Q: What does PBE+D3(BJ) give for MoTaSe2S2 (P-6m2) (periodic 2/2 multilayer)?
A: The mass per unit volume is 7.183 g/cm³, the avg. NN distance r_NN is 2.500 Å, the cell parameter a is 3.285 Å, the unit cell dimension c is 12.35 Å, the mean bond length at the S site for 3-fold coordination is 2.432 Å and the mean bond length at the Se site for 3-fold coordination is 2.569 Å.

Q: What does HSE give for Cs2LiScCl6 (Fm-3m)?
A: The atomic volume is 27.6 Å3/atom.
As measured, Cs2LiScCl6 (R-3m) has a volume of 27.66 Å³/atom (diffraction).

Q: What does GGA-PBE give for CsCl-type PdCu?
A: The average v_F is 3.775 10⁵ m/s.

Task: estimate the r2SCAN, for the best-conducting or the mean polarisation result for YCo2Si2 (I4/mmm) (remark: above a zero of ε1 at 1.96 eV that is too damped to count).
Answer: first plasmon energy E_p (best-conducting or mean polarisation) 17.42 eV